First-principles data

We ran MACE-MPA-0 (machine-learned potential) on tetragonal ZrHfN2 (space group P4/mmm) (same cell size and shape as HfZrC2) and found that its lowest zone-center optical phonon frequency (negative if imaginary) is 87.84 1/cm.
When MgF2 (P42/mnm) is measured, the volume is 10.73 Å³/atom (diffraction). When tetragonal magnesium difluoride is calculated with DFT-PBEsol, the volume is 10.9 Å³ per atom.
We ran r2SCAN+rVV10 on trigonal BiGeVO6 (space group P312) and found that its net spin moment is 0.00 Bohr magnetons per atom.
We ran DFT-PBEsol on normal spinel magnesium aluminum oxide (-1.5% (001) biaxial strain) and found that its CBM effective mass is 0.38 m₀.